Calculated properties

[r²SCAN with hybrid band edges] a-Nb0.8Mg0.2O1.89N0.21 on top of 4H-SiC (remark: a learned potential made the glass): hole barrier height = 1.842 eV
[r²SCAN] Ca6Ag2Sn7 (C2/m): avg. Bader vol. (Ca) = 15.9 Å3, avg. Bader vol. (Ag) = 24.1 Å3, avg. Bader vol. (Sn) = 39.5 Å3
[HSEsol] BaHg3Cd8S12 (P1): ΔEf = -0.72 eV per atom
[TASK] GeP (germanium monophosphide) (R3m): calculated difference between the minimum direct gap and the fundamental gap with the TASK functional = 1.36 eV
[r²SCAN-L] monoclinic Ba2BiTaO6, +3% (100) biaxial strain, out-of-plane dimension fixed: calculated electronic band gap = 2.71 eV; vs expt.: Ba2BiTaO6 (R-3): band gap 3.2 eV (film, 40 nm, optical absorption)
[r²SCAN shifted to the HSE06 gap] TmRuF7 (P2_1/m): refractive index n at 5° from [100] (λ = 589 nm) = 1.59, refractive index along the b axis at 589 nm = 1.60, RI at 589 nm (close to the ab-plane normal) = 1.66
[r²SCAN with HSE06 band edges] Sc2In4O9 (P-3c1), Sc interstitial (remark: further charges may be stable): zero-phonon line energy E_ZPL for capture of a hole by the defect with charge +2 = 3.24 eV, structural relaxation energy after a defect of charge +2 captures a hole = 0.81 eV, mean phonon energy Eph for capture of a hole by the +2 charge state = 66 meV, lower-bound estimate of the Huang–Rhys parameter S for hole trapping in charge state +2 = 12.3, classical hole capture barrier (q = +2) = 1.83 eV, luminescence peak if a centre of charge +2 captures a hole radiatively = 2.43 eV
[r²SCAN] Sr2PtAgN (P4/mmm): volume-normalized absorption cross section of a small nanosphere in water (400–700 nm) = 26 μm²/μm³, volume-normalized absorption cross section of a small nanosphere in water (700–1350 nm) = 9.7 μm²/μm³
[r²SCAN+rVV10 with HSE06 band edges] MgGeTe2 (R-3m), Ge-on-Te antisite defect, under the most favorable growth conditions for the defect (remark: further charges may be stable): E_form at the VBM (q = -2) = 2.11 eV
[r²SCAN + SOC] Sr2TeS (P4/mmm): energy separation of the spin-split valence bands = 0.00 meV, coefficient α of the SOC-induced valence-band spin splitting = 0.00 eV Å, conduction-band spin splitting Δc = 0.00 meV, coefficient α of the linear-in-k spin splitting in the conduction band = 0.00 eV Å
[r²SCAN] CaZn6Ga6 (Immm): ΔEf = -0.09 eV per atom
[r²SCAN] Rb2Hg3ZnF12 (R-3m): average QTAIM charge of Rb = 0.94 e, average QTAIM charge of Hg = 1.49 e, average QTAIM charge of Zn = 1.62 e, average QTAIM charge of F = -0.67 e
[r²SCAN+rVV10] Ba8NiCu2 (C2/m): Vzz at the Ni nucleus = -1.98 ×10²¹ V/m², ηQ(Ni) = 0.68, Ni quadrupolar coupling constant CQ (absolute value) = 7.75 MHz, highest ν_NQR(Ni) = 4.17 MHz, Vzz at the Cu nucleus = 3.14 ×10²¹ V/m², ηQ(Cu) = 0.51
[r²SCAN] Ca2Cu4Al5 (Fmmm): Cu 3d PDOS per atom integrated over occupied states = 9.7, mean energy of the filled copper 3d states measured from the Fermi level = -3.60 eV, Al 3p PDOS per atom integrated over occupied states = 2.7, mean energy of the filled aluminum 3p states measured from the Fermi level = -3.10 eV
[r²SCAN] MgHfN2 (R-3m): energy above the ground-state hull = 13 meV atom⁻¹, cohesive energy = 6.08 eV per atom, mass density = 8.54 g/cc, E_form (SOC) = -1.665 eV per atom
[r²SCAN shifted to the HSE06 gap] Ba3Y2MoO9 (P-3m1): direct absorption edge (α = 1 μm⁻¹) = 3.43 eV, calculated blueshift of the absorption onset from the bandgap = 0.27 eV, direct absorption edge (α = 10 μm⁻¹) = 3.87 eV, α_direct at λ = 589 nm = 0.00 per μm, ideal solar cell efficiency for a 0.5 μm thick absorber with direct absorption only = 1.4 %